compound & space group & system & expt. & theory & remark & result \\
\hline
Ni3SnN & Pm-3m & -3% biaxial strain in the (111) plane & - & BLYP & - & average DOS within approximately ±0.2 eV of the Fermi level 0.800 states/eV per atom; energy relative to the unstrained structure 7.301 meV atom⁻¹; avg. in-plane stress (+ = tension) -3.260 GPa \\
BaAuSi2Ge & I4mm & - & - & OFR2 & - & average DOS within approximately ±0.2 eV of the Fermi level 0.236 states/eV per atom \\
TiAg3Se4 & P-43m & - & - & SCAN & - & average DOS within approximately ±0.2 eV of the Fermi level 0.669 states/eV per atom \\
GeC & P3m1 & - & - & r2SCAN meta-GGA & - & average DOS within approximately ±0.2 eV of the Fermi level 0.182 states/eV per atom \\
Sr2PtGe & Amm2 & - & - & HSE06 hybrid DFT & - & average DOS within approximately ±0.2 eV of the Fermi level 0.397 states/eV per atom; average v_F 3.936 10⁵ m/s \\
PdZn & P213 & - & - & r2SCAN+rVV10 & - & average DOS within approximately ±0.2 eV of the Fermi level 0.379 states/eV per atom \\
BaSrZn2Sn2 & P-3m1 & -2.4% biaxial strain in the (0001) plane & - & r2SCAN meta-GGA & - & average DOS within approximately ±0.2 eV of the Fermi level 0.258 states/eV per atom; energy relative to the unstrained structure 11.89 meV atom⁻¹; avg. in-plane stress (+ = tension) -2.607 GPa \\
HfNi4Pt & F-43m & - & - & r2SCAN meta-GGA & - & average DOS within approximately ±0.2 eV of the Fermi level 0.906 states/eV per atom \\
BaMg2AgSi & I4mm & - & - & DFT (PBEsol) & doubtful: the average over energy may be far from the value at the Fermi level itself, and can even change the other way & average DOS within approximately ±0.2 eV of the Fermi level 0.439 states/eV per atom \\
Pt2Si3 & P63/mmc & +3% biaxial strain in the (10-10) plane, other dimensions held & - & LAK & - & average DOS within approximately ±0.2 eV of the Fermi level 0.280 states/eV per atom \\
Ge & P21/m & - & - & GFN1-xTB (tight binding) & - & average DOS within approximately ±0.2 eV of the Fermi level 0.029 states/eV per atom \\
Rh2Mg3 & P-3m1 & on the lattice of Rh2In3 & - & DFT (PBEsol) & - & average DOS within approximately ±0.2 eV of the Fermi level 0.443 states/eV per atom \\
La2Ni2Ga & P4/mbm & - & - & r2SCAN+rVV10 & - & average DOS within approximately ±0.2 eV of the Fermi level 0.653 states/eV per atom \\
D019 Mn3Sn & - & - & ordered moment = 3 μB (hexagonal, AB-stacked breathing kagome, for Mn, neutron diffraction) & BEEF-vdW & - & average DOS within approximately ±0.2 eV of the Fermi level 0.805 states/eV per atom; spin polarization P close to the Fermi level -38.29 %; maximum site-projected spin moment 3.113 μB \\
Pt3Pd & I4/mmm & - & - & r2SCAN meta-GGA & - & average DOS within approximately ±0.2 eV of the Fermi level 1.735 states/eV per atom; average v_F 3.177 10⁵ m/s \\
Ta3Sn & Pm-3n & -1% uniaxial strain along [111] & - & r2SCAN meta-GGA & - & average DOS within approximately ±0.2 eV of the Fermi level 1.096 states/eV per atom \\